Simulation summary

GW (G₀W₀@PBEsol) gives ScGaN2 (R-3m, #166) a computed smallest direct gap of 4.097 eV.
DFT (r2SCAN) predicts that W3SnS7Se (P3m1, #156) has a computed smallest direct gap of 1.029 eV.
DFT-PBE gives alane (AlH3) (R-3c, #167) (+1.5% biaxial strain in the (0001) plane, other dimensions held) a computed smallest direct gap of 2.087 eV. Experiment gives unstrained AlH3 (R-3c) an optical gap of 3.72 eV (powder, UV-vis diffuse reflectance absorption edge).
hybrid DFT (HSE06) gives TiOS (P213) a computed smallest direct gap of 2.814 eV.
HSE06@PBE gives WZ indium phosphide a computed smallest direct gap of 1.605 eV. In the lab, InP (P63mc) shows a band gap of 1.42 eV (nanostructure, 300 K, photoluminescence).
DFT (LDA) gives CdHgZnTe3 (P3m1, #156) (remark: doubtful: the gap is so narrow that the bands may be crossed or inverted) a computed smallest direct gap of 0.067 eV.
HSE06@PBE predicts that tetragonal silicon disulfide (I-42d, #122) has a computed smallest direct gap of 4.087 eV.
HSE06@PBE gives SrYGaO4 (I4mm, #107) a computed smallest direct gap of 5.700 eV.
hybrid DFT (HSE06) gives sphalerite (zinc sulphide) (-1.6% uniaxial strain along [111]) a computed smallest direct gap of 3.431 eV. When unstrained ZnS (sphalerite, F-43m) is measured, the band gap is 3.6 eV.
mBJ predicts that BaS3 (P-421m) has a computed smallest direct gap of 2.295 eV. As measured, BaS3 (P-421m) has an optical gap of 2.6 eV (give or take 0.1, at room temperature, from a Tauc plot of transmittance, on a polycrystalline film).
HSE06@PBE gives c-boron nitride (+1% biaxial strain in the (001) plane) a computed smallest direct gap of 10.38 eV. As measured, BN (hexagonal (layered), P63/mmc) has a smallest direct gap of 6.42 eV (film, 300 K, photocurrent excitation spectroscopy).
DFT (r2SCAN) predicts that aluminum arsenide (AlAs) (-0.75% biaxial strain in the (001) plane) has a computed smallest direct gap of 2.678 eV. When unstrained AlAs (F-43m) is measured, the smallest direct gap is 3.02 eV.
PBE0 gives CuAu-I-type Ga2AsSb a computed smallest direct gap of 1.329 eV. In the lab, GaAs0.5Sb0.5 (alloy, F-43m) shows a band gap of 0.81 eV.
hybrid DFT (HSE06) predicts that perovskite KTO has a computed smallest direct gap of 4.150 eV. In the lab, KTaO3 (Pm-3m) shows a smallest direct gap of 4.15 eV (295 K, spectroscopic ellipsometry).
PBE0 predicts that Ge3Si (P-4m2, #115) (+3% biaxial strain in the (001) plane, other dimensions held) has a computed smallest direct gap of 1.347 eV.
DFT-PBE predicts that beta-Ge3N4 (P63/m) (+2% uniaxial strain along [0001], other dimensions held) has a computed smallest direct gap of 1.698 eV.
GW (G₀W₀@PBE) gives wurtzite magnesium sulfide (P6_3mc, #186) a computed smallest direct gap of 5.076 eV.
GW (G₀W₀@PBEsol) predicts that Al4Te2SeS (P3m1, #156) (at 4 GPa) has a computed smallest direct gap of 2.050 eV.
DFT-PBEsol gives zinc-blende cadmium sulphide (F-43m, #216) (+2% biaxial strain in the (111) plane, other dimensions held) a computed smallest direct gap of 0.844 eV. Measurements on unstrained CdS (sphalerite, F-43m) find a band gap of 2.4 eV.
hybrid DFT (HSE06) gives In3PAs2 (P3m1) a computed smallest direct gap of 0.717 eV. When In3PAs2 (alloy, F-43m) is measured, the band gap is 0.7 eV (0 K, transmission edge and photoluminescence).
HSE03 predicts that fluorite titanium dioxide has a computed smallest direct gap of 3.089 eV. Experimentally, TiO2 (anatase, I41/amd) has a smallest direct gap of 3.5 eV.
hybrid DFT (HSE06) gives NaMgAs (P4/nmm) a computed smallest direct gap of 1.787 eV.
PBE0@PBE gives TaNbO5 (P2/m, #10) a computed smallest direct gap of 4.528 eV.
HSE06@PBE predicts that MgZnO2 (P-6m2, #187) (-2% uniaxial strain along [1-100]) has a computed smallest direct gap of 3.808 eV. Experimentally, MgZnO2 (alloy, P63mc) has a band gap of 4.5 eV (film).
HSE06@PBE predicts that SnSiO4 (I-4, #82) (-2.4% uniaxial strain along [001]) has a computed smallest direct gap of 5.426 eV.
AM05 gives rock-salt sodium fluoride (Fm-3m, #225) (+1% biaxial strain in the (001) plane, other dimensions held) a computed smallest direct gap of 6.235 eV. When unstrained NaF (rock-salt, Fm-3m) is measured, the band gap is 12.0 eV (approximate).
DFT-PBE predicts that ZnGeN2 (R-3m) (+1.2% biaxial strain in the (0001) plane) has a computed smallest direct gap of 1.038 eV. In the lab, unstrained ZnGeN2 (orthorhombic, Pna21) shows a band gap of 3.3 eV (direct).
RPBE predicts that InGaAlP3 (P3m1) has a computed smallest direct gap of 1.039 eV.
MS2 predicts that a two-dimensional crystal of germanane (germanium monohydride) (P-3m1, #164) (3 layers) has a computed smallest direct gap of 1.603 eV.
HSE06@PBE predicts that antifluorite lithium selenide (at 1.5 GPa) has a computed smallest direct gap of 4.630 eV.
hybrid DFT (HSE06) predicts that B4SbAs3 (P-43m, #215) has a computed smallest direct gap of 1.824 eV.
DFT-PBEsol gives the (010) surface of SnGeSb2Te5 (Cm) (6.2 Å film) a computed smallest direct gap of 0.720 eV.